First-principles data

- Sc4ON (space group Imma): r2SCAN volume 15.7 Å³ per atom
- La5Pb3O (space group I4/mcm), face: (0 0 1): a learned potential, on slabs that it relaxed and DFT didn't average surface energy of the equilibrium crystal shape from slabs relaxed with a machine-learned potential rather than DFT 0.99 J/m2, fractional contribution of the dominant facet family to the Wulff surface area, using MLFF-relaxed rather than DFT-relaxed slabs 18 %, flatness of the Wulff polyhedron based on surface slabs relaxed only with a machine-learned force field 1, elongation of the Wulff polyhedron based on surface slabs relaxed by a machine-learned force field instead of DFT 1.02, sphericity Ψ of the Wulff construction from slabs optimized with a machine-learned interatomic potential and not with DFT 0.98, A({001})/A_total in the Wulff construction (slabs relaxed by MLIP only, not DFT) 0.00 %
- AgZn5 (space group P-62m): PBEsol volume 14.3 Å³ per atom
- Cu3Sb0.5Fe0.5S4 (space group I-42m), random alloy: r2SCAN volume 18.5 Å³ per atom
- SrCaMg2Ag4 (space group R-3m): r2SCAN ω_p 5.98 eV, root mean square (RMS) electron velocity on the Fermi surface 8.41 ×10⁵ m/s, interconnect figure of merit ρλ 12.3 ×10⁻¹⁶ Ω m², ħω_p,min 4.46 eV, largest principal value of ω_p 6.61 eV, resistivity–mean free path product along the best axis 10.2 ×10⁻¹⁶ Ω m²
- BaCa(BO3)F (barium calcium borate fluoride) (space group Cm): r2SCAN NLO coefficient d_powder 0.81 pm/V, max. d_SHG (all polarizations parallel) 1.11 pm/V, Miller's delta 0.137 pm/V
- LiCdPaS4 (space group Imma): r2SCAN first-neighbor distance r(Li–S) 2.49 Å, first-neighbor distance r(Pa–S) 2.61 Å, first-neighbor distance r(Cd–S) 2.67 Å
- CdAl2Se4 (cadmium aluminum selenide) (space group Fd-3m): r2SCAN + SOC r2SCAN E_g w/ SOC 1.96 eV [observed: CdAl2Se4 (I-4): band gap = 3.08 eV (13 K, optical energy gap)]
- Ti5Sb3 (space group P63/mcm): r2SCAN mean E_vac for a set of vacancies 1.02 eV
- Sr5Cu2O8 (space group I4/mmm), (101) slab: RPBE DFT-RPBE adsorption energy E_ads of H -1.55 eV
- V3Pt/ZnO (0001) Schottky contact: r2SCAN with HSE06 band edges (remark: this method failed its lab check) electron Schottky barrier -0.96 eV, hole Schottky barrier 3.46 eV
- γ-manganous sulfide (space group P63mc), (11-20) slab, MnS-terminated, with MnS beneath, from the bulk band edges: HSE06 valence band maximum below the vacuum level 6.91 eV
- TaNbMoCr (space group F-43m): r2SCAN ω_p 6.12 eV, root mean square (RMS) electron velocity on the Fermi surface 5.52 ×10⁵ m/s, interconnect figure of merit ρλ 7.68 ×10⁻¹⁶ Ω m²
- MgO (magnesium monoxide) (space group R-3m), at a temperature of 300 K: r2SCAN third-order force as a percentage of the second-order force for classical thermal displacements 13, four-phonon share of heat-carrying phonon scattering in per cent 10, off-diagonal contribution to lattice thermal conductivity in percent 6
- Rh5PtAl6 (space group Cmmm): SevenNet-l3i5 (machine-learned potential) lowest optical-branch frequency at the BZ center (negative for an imaginary mode) 62.66 cm^-1
- La3CoSb (space group Pnma): r2SCAN+rVV10 E_form -0.67 eV/atom
- C11H21N2O5P (space group P21): r2SCAN+rVV10 occupation n_2p per O atom 4.6, oxygen 2p band centre (filled states only, valence band top at zero) -3.71 eV, occupation n_2p per N atom 3.5, nitrogen 2p band centre (filled states only, valence band top at zero) -4.72 eV
- ordered GaSe0.5S0.5 (space group P-3m1): r2SCAN + SOC valence-band spin splitting Δ_v 0.00 meV, coefficient α of the SOC-induced valence-band spin splitting 0.00 eV Å, energy separation of the spin-split conduction bands 0.00 meV, CB spin-splitting coefficient α 0.00 eV Å
- Sc4IrCu3 (space group P4/mmm): r2SCAN scandium 3d density of states at the Fermi energy per eV per scandium atom 0.68, iridium 5d density of states at the Fermi energy per eV per iridium atom 0.27, copper 3d density of states at the Fermi energy per eV per copper atom 0.12
- BaSr2Ca2F10 (space group R-3m): a hybrid's calculation of manganese's light (HSE06 ΔSCF on r2SCAN+U's structure, scaled to measurement) Mn²⁺ photoluminescence (PL) energy 2.426 eV
- Cd2PaVO6 (space group R3): r2SCAN asymptotic Curie temperature 7.6 K
- ZnFeO2 (space group Fdd2): r2SCAN+U max. AM spin splitting 0.06 eV, average altermagnetic spin splitting 0.020 eV, altermagnetic (AM) stabilisation energy ΔE = min(E_non-AM) − min(E_AM) 14.0 meV per magnetic atom
- Mg2Pd6BAs (space group P-1): r2SCAN occupation n_4d per Pd atom 9.3, DOS-weighted average of E − E_F over occupied Pd 4d states -3.33 eV, occupation n_2p per B atom 2.4, DOS-weighted average of E − E_F over occupied B 2p states -4.94 eV, occupation n_4s per As atom 1.6, DOS-weighted average of E − E_F over occupied As 4s states -12.22 eV
- RbZnBr3 (space group Cmc21), start: r²SCAN: G0W0@r2SCAN min. E_g^dir (G0W0, r2SCAN start) 6.16 eV, difference between the direct and fundamental band gaps (G0W0 from r2SCAN) 0.00 eV
- 4H-carborundum, H interstitial migration, charge state -1: RPA+ on r2SCAN's orbitals (remark: this method missed its lab check) E_m in the (0 0 1) plane 2.47 eV
- AgZn4Ga3 (space group C2/m): r2SCAN G 14.3 GPa, Young's modulus E 40.2 GPa, ν 0.40, calculated density 7.47 g cm⁻³, bulk modulus B 63.1 GPa, universal anisotropy index (5G_V/G_R + K_V/K_R − 6) 10
- CaBiTaO6 (space group P-31c): r2SCAN theoretical bandgap 2.19 eV
- o'-phosphoric anhydride, at a temperature of 300 K: r2SCAN+rVV10 third-order force as a percentage of the second-order force for classical thermal displacements 13, four-phonon share of heat-carrying phonon scattering in per cent 13, off-diagonal contribution to lattice thermal conductivity in percent 4
- ordered Cd0.6Hg0.4S (space group R3m), uniaxially strained by -2% along [0001]: HSE06 lowest optical-branch frequency at the BZ center (negative for an imaginary mode) 23.35 cm^-1
- InAsS3Se (space group P1), on the lattice of InPS3Se: PBEsol theoretical bandgap 1.17 eV
- AuTe2I (space group Pmma): r2SCAN+rVV10 elastic stiffness C11 43.9 GPa, elastic stiffness C12 25.4 GPa, elastic stiffness C13 29.6 GPa, elastic stiffness C22 97.3 GPa, elastic stiffness C23 30.7 GPa, elastic stiffness C33 57.0 GPa
- PdCu2Au (space group Pmmn): r2SCAN interband ε_2 at 3 eV 8.9, interband ε_2 at 5 eV 5.1